Values from experiment

compound, source, cell volume [Å³]
"TiGaNi2 (Fm-3m, Z = 4, diffraction)", measured, 203.3
"K3IO (Pm-3m, 5 atoms per cell, diffraction structure determination)", measured, 147.4
"CI4 (I-42m, 10 atoms per cell)", measured, 392.6
"C4H2O3F6 (P212121, Z = 4, 200 K, diffraction)", measured, 712.3
"TcBi3O8 (P213, Z = 8, 295 K, diffraction)", measured, 1556
"VRh3 (γ′, Cu3Au type, Pm-3m, Z = 1)", measured, 54.18
"Li2O (Fm-3m, Z = 4, room temperature or extrapolated to static limit)", measured, 95.44
"Tl2Mn2O7 (Fd-3m, Z = 8, single crystal, 296 K, single-crystal X-ray diffraction)", measured, 967.9
"RbF (cubic NaCl, Fm-3m, Z = 4)", measured, 180.6
"Br (Cmce, 8 atoms per cell, 5 K, neutron powder profile refinement)", measured, 255.1
"NaH3CN4O (Pmma, Z = 2, low-temperature X-ray diffraction)", measured, 209.5
"C2H6ON5Cl (P-1, Z = 2, 93 K, diffraction)", measured, 299.5